Mn3Pd2F10 (space group Pnnm) / r2SCAN+U / magnetization M 0.00 Bohr magnetons per atom
KScSe2 (space group R-3m) / HSE06 / calculated minimum direct band gap 3.11 eV
In3AlAs4 (space group R3m), -2.4% biaxial strain in the (0001) plane, other dimensions held / GGA-PBEsol / average nearest-neighbor distance ⟨d$_{NN}$⟩ 2.526 angstrom / shortest bond length from In to its first coordination sphere 2.570 angstrom / longest In–neighbour distance in the first coordination sphere 2.616 angstrom
3R-LaCuO$_{2}$ / HSE06, of the electrons alone, at long wavelengths / optical birefringence 0.125 / refractive index (RI) 2.001
RuO2 (space group P42/mnm) / GGA-PBEsol / cell volume per atom 10.3 Å³ per atom [lab value: volume 10.46 Å³/atom (diffraction)]
zinc(II) hydroxide (Zn(OH)$_{2}$) (space group Aea2) / r2SCAN+rVV10 / heat of formation -1.28 eV atom⁻¹ [lab value: Zn(OH)2 (P212121): formation enthalpy -642 kJ/mol, or -1.33 eV/atom (298 K)]
Ra$_{3}$Ba$_{3}$Sb$_{2}$N$_{2}$ (space group P$\bar{6}$m2) / r2SCAN+rVV10 / heat of formation -1.03 eV atom⁻¹
Na$_{5}$TlO$_{4}$ (sodium thallium oxide) (space group P2$_{1}$2$_{1}$2) / r²SCAN / calculated minimum direct band gap 1.40 eV